Calculated properties

Na₃Mn₂BiO₆ [C2] by SevenNet-0 (machine-learned potential) → shear modulus (Hill average) 38.83 GPa, Young's modulus (Hill average) 99.56 GPa, Poisson's ratio (Hill average) 0.282, longitudinal speed of sound in a polycrystal 4.933 km/s, transverse speed of sound in a polycrystal 2.718 km/s, elastic Debye temperature 386.2 K
Ag2MgGeS4 [I-4] by r2SCAN meta-GGA → static dielectric constant 8.2
I41md TaP(001) on P63/mmc Ru(0001) by r2SCAN+rVV10 → shortest distance across 2.59 Å
(100)-oriented D011 NiAl₃ surface, NSP calculation by r2SCAN meta-GGA → surface energy 1.44 J/m2
Cs₂Sn₂Se₂S [C2/m] by r2SCAN+rVV10 → electrons per atom (filled shells, Cs 5p) 6.0, band centre from the valence band top (filled shells, Cs 5p) -9.35 eV, electrons per atom (filled shells, Sn 5s) 1.7, band centre from the valence band top (filled shells, Sn 5s) -6.62 eV, electrons per atom (filled shells, Sn 5p) 2.0, electrons per atom (filled shells, Se 4p) 4.8
Be4Te3Se [P-4m2], at 600 K by r2SCAN meta-GGA → frequency below which heat is carried in 100 nm grains (50%) 91 cm-1, frequency below which heat is carried in 100 nm grains (90%) 140 cm-1
NaCN [Pnma] by DFT (PBEsol) (remark: doubtful: two programs disagree under PBEsol) → lowest optical phonon at the zone centre (negative if imaginary) 30.12 cm⁻¹
RhAg₃Zn₄ [P4/mmm] by r2SCAN meta-GGA → mean Bader charge (Rh) -0.58 e, mean Bader charge (Ag) -0.27 e, mean Bader charge (Zn) 0.35 e
Rb₂Hg(CN)₄ [Fd3̄m] by HSE06 hybrid DFT → computed least direct gap 7.49 eV, computed band gap with spin-orbit coupling 7.41 eV, computed least direct gap with spin-orbit coupling 7.46 eV
cubic Y₂O₃ [Ia3̄], F_O-F_O associate by PBE0 → binding energy (positive if they attract) (F_O(+1) + F_O(+1) → F_O–F_O(+2)) -0.28 eV, binding energy (positive if they attract) (F_O(0) + F_O(0) → F_O–F_O(0)) 0.51 eV, binding energy (positive if they attract) (F_O(-1) + F_O(0) → F_O–F_O(-1)) 0.37 eV, binding energy (positive if they attract) (F_O(-1) + F_O(-1) → F_O–F_O(-2)) -0.15 eV
a-SiO₂-La₂O₃ (molar ratio 87:13) by r2SCAN+rVV10 (remark: a learned potential made the glass) → harmonic heat capacity (500 K) 0.697 J/(g K), harmonic heat capacity (600 K) 0.737 J/(g K)
BaAgSeI [R3̄m] by r2SCAN+rVV10 → electron mass (in the ab plane) 0.32 m_e, electron mass (along c) 0.57 m_e
orthorhombic IrSi by r2SCAN meta-GGA → density 12.96 g/cm³, mean distance to the nearest neighbour 2.404 Å, lattice constant a 5.545 Å, lattice constant b 3.242 Å, lattice constant c 6.281 Å, mean distance from the Ir site to its 10 nearest neighbours 2.657 Å; vs experiment: density 13.067 g/cm³ (MnP type, X-ray density), a = 5.558, b = 3.211, c = 6.273 Å (diffraction, on the paper's own axes)
MgTa₃O₈ [Immm] by r2SCAN meta-GGA → density 8.37 g/cm³, energy above competing phases 44 meV/atom, cohesive energy 7.06 eV/atom, states at Fermi level 0.20 per eV per atom
Ba₂MgAu₄Sn₃ [P4̄m2] by r2SCAN meta-GGA → states at the Fermi level 0.39 per eV per atom
YCo₃ [R3̄m] by r2SCAN meta-GGA → largest spin moment within a sphere 1.92 μB
LuHfZr₂N₄ [P2/m] by SevenNet-l3i5 (machine-learned potential) → formation energy -1.79 eV/atom
K₃PrPm₂O₆ [C2/m] by r2SCAN meta-GGA → mean Bader charge (K) 0.81 e, mean Bader charge (Pr) 2.11 e, mean Bader charge (Pm) 2.10 e, mean Bader charge (O) -1.46 e
YMoN₂ [Pnma], single aluminum impurity atom by r2SCAN meta-GGA → heat of solution of Al on N's site 5.11 eV, heat of solution of Al on N's site at saturation 7.04 eV, change of volume by one atom of Al on N's site 14.5 Å³
CuAg3Ge4P4S4 [R3m] by DFT (PBEsol) → transverse speed of sound in a polycrystal 2.348 km/s, elastic Debye temperature 287.1 K
BaPdIn₅ [P4/mmm] by r2SCAN meta-GGA → resistivity times mean free path along worst axis 20.5 ×10⁻¹⁶ Ω m²
a-SiO₂-BaO-ZrO₂ (molar ratio 58:26:16) by r2SCAN+rVV10 (remark: a learned potential made the glass) → density 3.76 g/cm³
NiS₂ [P2₁/c] by r2SCAN+rVV10 → layer thickness between outermost nuclei 1.17 Å, layer spacing in the crystal 3.55 Å, shortest contact between layers 3.07 Å
C12H12Cl2CuN8O8 [C2/m] by r2SCAN+rVV10 shifted to the HSE06 gap → refractive index at 589 nm (along a) 1.54, refractive index at 589 nm (perpendicular to the ab plane) 1.80, refractive index at 589 nm (along b) 1.91